* C8H16Br2CuN8O2 (P21/c): HSE06 theoretical energy gap 2.99 eV
* Mg8RuSn2 (No. 71): r²SCAN ρλ along the worst axis 28.1 ×10⁻¹⁶ Ω m²
* As8Au4BaSr5Zn4 (No. 12), at 1.5 GPa: r²SCAN volume per atom 23.8 Å³/atom
* CaZn2Ti8O19 (P1): HSE06 theoretical smallest valence-to-conduction band separation at the same k-point 4.34 eV, theoretical electronic band gap Eg with SOC included 4.33 eV
* rock-salt FNa (No. 225): revPBE (remark: without LO-TO splitting) highest optical phonon frequency at Γ 199 cm-1; vs observed: highest zone-centre phonon = 250.5 cm⁻¹
* ZrCuIn2 (P4/mmm): r²SCAN bare intraband plasma frequency ħω_p 4.58 eV, smallest principal value of unscreened ħω_p 4.46 eV, lowest plasmon frequency 13.37 eV, solar energy absorption of an opaque layer 49 %, light transmittance τv of a 10 nm layer 21 %, hyperbolic window width 0.00 eV
* Si3Ti5 (No. 193): revPBE+D3 ΔHf -0.89 eV atom⁻¹; vs observed: formation enthalpy = -0.75 eV/atom (298 K)
* K3La3Te8U (No. 166): r²SCAN+rVV10 net magnetic moment μ 0.13 μB/atom
* Ba2LaSe3 (No. 164): r²SCAN+rVV10 mean Bader atomic volume of barium 28.0 Å³, mean Bader atomic volume of lanthanum 24.3 Å³, mean Bader atomic volume of selenium 38.8 Å³
* FeO6Ra2Ta (No. 225): r²SCAN+U shifted to the HSE06 gap long-wavelength limit of the optical refractive index n∞ 2.20, high-frequency dielectric constant ε∞ 4.85, index of refraction at 589 nm 2.29, Abbe number (νd) 16, direct absorption onset at α = 1 μm⁻¹ 3.25 eV, theoretical absorption onset relative to the band gap 0.04 eV
* Ga2O7Ti2 (No. 87): r²SCAN crystallographic density Dx 4.65 g/cm³, formation energy with respect to competing phases 12 meV per atom, E_coh 5.93 eV atom⁻¹
* Al23V4 (No. 194): r²SCAN+rVV10 volume per atom 15.7 Å³/atom
* AsIn3Sb2 (No. 156): r²SCAN (remark: without LO-TO splitting) highest optical phonon frequency at Γ 206 cm-1
* Cl2Pb2S (No. 164): r²SCAN+SOC bandgap (r2SCAN, SOC included) 1.49 eV
* SSb3Zr5(0001) surface (No. 193), terminated by Zr3Sb3 over Zr2S: r²SCAN E_vac − EF 3.81 eV
* AgCl2 (C2/m): r²SCAN+rVV10 separation of the two highest valence bands in the VBM spin channel 0.14 eV
* ZrV2S5 (P-1): r²SCAN+rVV10 crystallographic density Dx 3.84 g/cm³, formation energy with respect to competing phases 35 meV per atom, E_coh 5.33 eV atom⁻¹, total DOS at the Fermi energy 0.14 per eV per atom
* scheelite SrWO4 (I41/a), +3% uniaxial strain along [110]: mBJ conduction-band effective mass 3.85 mₑ
* a-Sc0.6Nb0.4O1.38N0.35 in contact with gallium nitride: r²SCAN with hybrid band edges (remark: a learned potential made the glass) VBO (hole barrier) 0.028 eV
* Sc2RuAl (Fm-3m): r²SCAN, from the optical spectrum intraband plasma frequency 4.35 eV
* Si8TiW2Zr (No. 21), neutral Zr on the W site, 24-atom cell: MS2 electronic DOS in a window of about ±0.4 eV centered on the Fermi energy 0.303 states/eV per atom
* Zr2Ni contact on boron arsenide (001): r²SCAN with HSE06 band edges (remark: this method failed its lab check) barrier height ΦBn 1.00 eV, barrier height ΦBp 0.76 eV
* O7P2VZn (No. 2): r²SCAN+U magnitude of the V quadrupole coupling constant 2.32 MHz, highest V NQR frequency 0.465 MHz
* IrNi2Sc4 (No. 166): r²SCAN nickel electric field gradient (Vzz) -1.24 ×10²¹ V/m², asymmetry parameter of the electric field gradient at Ni 0.00, magnitude of the Ni quadrupole coupling constant 4.85 MHz, highest Ni NQR frequency 2.43 MHz
* Ga0.9375Al0.0625N/In0.375Al0.5Ga0.125N heterostructure, strained to GaN (0001): HSE06+SOC conduction band offset (In0.375Al0.5Ga0.125N relative to Ga0.9375Al0.0625N) -0.580 eV, theoretical bandgap of Ga0.9375Al0.0625N 3.346 eV, theoretical bandgap of In0.375Al0.5Ga0.125N 2.466 eV
* N2OTaY (No. 154): PBEsol crystallographic density Dx 8.451 g/cm³, ⟨dNN⟩ 2.044 Å, lattice constant a 5.607 Å, c-axis lattice parameter 6.794 Å, d_min(Ta–any atom) 1.966 Å
* delafossite AgAlO2 (No. 166), -0.75% uniaxial strain along [11-20]: HSE06 c-axis lattice parameter 18.34 Å, crystallographic density Dx 6.307 g/cm³, ⟨dNN⟩ 1.961 Å, minimum distance from O to its nearest neighbors 1.914 Å, longest O–X distance (X = first-shell neighbor) 2.101 Å, mean transverse normal strain 0.137 %; vs observed: unstrained AgAlO2 (R-3m): a = 2.89, c = 18.27 Å
* NaCoTaO4 (P3): r²SCAN+U largest atomic magnetic moment 2.43 Bohr magnetons, spontaneous magnetization 0.00 T, E(lowest non-FM order) − E(FM) -63 meV per magnetic atom
* AgCuCdSnSe4 (I-4), Mg on Cu's site: HSE06 trap level Et − Ev (1+/0) 0.61 eV, trap depth Ec − Et (1+/0) 0.00 eV
* F3RbTa (No. 221): HSE06 (remark: doubtful: a missing or small moment may come from starting with too little spin, or none) electronic DOS in a window of about ±0.4 eV centered on the Fermi energy 0.796 states/eV per atom
* CdRb2SiTe4 (No. 5): r²SCAN+rVV10 ΔHf -0.71 eV atom⁻¹
* AlGa2InSb4 (No. 111): HSE06 theoretical lowest direct band-gap energy E_dir 0.818 eV